crystal & space group & system & method & result & experimental value \\
\hline
Ga4Se3S & P63mc & - & LDA & CBM effective mass 0.13 mₑ & - \\
Zr6AuBi & Pm-3 & - & r2SCAN & mean Bader basin volume V_Bader of Zr 19.0 Å^3; mean Bader basin volume V_Bader of Au 30.4 Å^3; mean Bader basin volume V_Bader of Bi 30.9 Å^3 & - \\
Mg4TiSnO8 & P-1 & - & rigid-ion Morse (force field) & G_H 43.78 GPa; Young's modulus (Voigt–Reuss–Hill average) 119.1 GPa; ν (Hill average) 0.360; v_L (polycrystal) 7.281 km/s; transverse elastic wave velocity in the polycrystal 3.407 km/s; Debye temperature from elastic constants 494.4 K & - \\
Cs2Li2TiO4 & P-1 & As dopant on an O site (site 2 of 4), 1/16 substitution & SevenNet-0+D3(BJ) (machine-learned potential) & substitution energy 4.59 eV & - \\
Sr2Bi2O5 & P21/m & - & r2SCAN & CBM effective mass 0.56 mₑ & - \\
Ga2SbP (110) & I-42d & - & r2SCAN+rVV10 & surface energy 0.82 J/m² & - \\
InSe & C2/m & at 300 K & r2SCAN+rVV10 & size of cubic forces relative to harmonic forces in per cent for classical thermal motion 19; percentage share of four-phonon interactions in the scattering of heat-conducting phonons 13; 100 × κ_C/(κ_P + κ_C) 2 & - \\
CePd2Sn4 & Cmcm & - & r2SCAN & formation enthalpy -0.59 eV atom⁻¹ & - \\
Ba2Mn(HPO4)2(H2PO4)2 & P21/c & - & HSE06 & size of the largest magnetic moment inside any manganese atomic sphere 4.29 Bohr magnetons & - \\
platinum diselenide (PtSe2) & Pnma & - & r2SCAN & volume 21.6 Å³/atom & PtSe2 (P-3m1): volume 20.18 Å³/atom (diffraction) \\
InAl3Sb4 & P3m1 & +3% biaxial strain in (11-20), no Poisson relaxation & PBEsol & lowest zone-center optical phonon frequency (negative if imaginary) 33.58 cm⁻¹ & - \\
AuAsO4 & C2/c & - & DSH+SOC & calculated band gap 5.44 eV & - \\
lithium pyroarsenate (Li4As2O7) & P-1 & - & r2SCAN & electron Fröhlich coupling constant 2.07; electron polaron stabilization energy 168 meV; polaron effective mass m*_p (electron) 0.93 mₑ; hole Fröhlich coupling constant 6.67; average LO phonon energy 79 meV & - \\
ZnCo2Ga & Fm-3m & - & rev-vdW-DF2 & lowest zone-center optical phonon frequency (negative if imaginary) 224.0 cm⁻¹ & - \\
La2MgRh4Sb3 & P-4m2 & - & r2SCAN & colour parameter L* 74; colour parameter a* -3; b* 0.00; C* value in CIELAB color space 3 & - \\
HfPtS2Se2 & C2/m & - & optB88-vdW & lowest zone-center optical phonon frequency (negative if imaginary) -86.30 cm⁻¹ & - \\